{"formula": "Cs₂MgCdAs₂", "sg": "P4̄m2", "xc": "r2SCAN+rVV10", "V/N [Å³ per atom]": 30}
{"formula": "C₄H₄As₈", "sg": "P2₁/c", "xc": "rVV10", "V/N [Å³ per atom]": 19}
{"formula": "Mg₂In", "sg": "Pnma", "xc": "DFT-r2SCAN", "V/N [Å³ per atom]": 22}
{"formula": "SrIr₂P₂", "sg": "I4/mmm", "xc": "DFT-HSE06", "V/N [Å³ per atom]": 18}
{"formula": "K₂TaBr₆", "sg": "Fm3̄m", "xc": "DFT-r2SCAN", "V/N [Å³ per atom]": 32}
{"formula": "RbInUBr₆", "sg": "P3̄1c", "xc": "r2SCAN+U", "V/N [Å³ per atom]": 42}
{"formula": "Mn₅(HPO₄)₂(PO₄)₂·4H₂O", "sg": "C2/c", "observed": "volume = 9.71 Å³/atom (298 K, diffraction)", "xc": "r2SCAN+U", "V/N [Å³ per atom]": 10}
{"formula": "YMnInS₃", "sg": "Cmcm", "xc": "DFT-r2SCAN", "V/N [Å³ per atom]": 25}
{"formula": "SrAu₂Zn₂", "sg": "P4/nmm", "xc": "DFT-PBEsol", "V/N [Å³ per atom]": 21}
{"formula": "BaCoC₂O₆", "sg": "R3̄m", "xc": "MACE-MPA-0 (machine-learned potential)", "V/N [Å³ per atom]": 13}
{"formula": "LaPt₂Ga", "sg": "R3̄m", "xc": "r2SCAN+SOC", "V/N [Å³ per atom]": 21}
{"formula": "ScZn₂Ga", "sg": "P4/mmm", "xc": "DFT-r2SCAN", "V/N [Å³ per atom]": 16}
{"formula": "ZrMoC₂", "sg": "R3m", "xc": "DFT-PBEsol", "V/N [Å³ per atom]": 11}
{"formula": "Cu₅Pt₇", "sg": "P3m1", "xc": "DFT-PBEsol", "V/N [Å³ per atom]": 14}
{"formula": "AuAlTe₂", "sg": "Ibam", "xc": "r2SCAN+rVV10", "V/N [Å³ per atom]": 29}
{"formula": "HgMg2Te3", "sg": "Imm2", "xc": "DFT-r2SCAN", "V/N [Å³ per atom]": 34}
{"formula": "TaV5", "sg": "P2/m", "xc": "PET-OMAD-S (machine-learned potential)", "V/N [Å³ per atom]": 14}
{"formula": "hollandite-type manganese dioxide", "observed": "volume = 11.43 Å³/atom (diffraction)", "xc": "DFT-HSE06", "V/N [Å³ per atom]": 11}
{"formula": "Ag₂CdGeSeTe₃", "sg": "Cm", "case": "-1% uniaxial strain parallel to [100]", "xc": "Hartree-Fock", "V/N [Å³ per atom]": 35}
{"formula": "Tm3Ir", "sg": "Pnma", "xc": "DFT-r2SCAN", "V/N [Å³ per atom]": 25}
{"formula": "La₂Mg₃Cu₂Al", "sg": "Cm", "xc": "DFT-r2SCAN", "V/N [Å³ per atom]": 22}
{"formula": "Y2CoGa10", "sg": "I4/mmm", "xc": "DFT-r2SCAN", "V/N [Å³ per atom]": 18}
{"formula": "Cu₂InGaSe₄", "sg": "I4̄", "xc": "MS0", "V/N [Å³ per atom]": 23}
{"formula": "NaLiReI₆", "sg": "P312", "xc": "rVV10", "remark": "not the ground state", "V/N [Å³ per atom]": 35}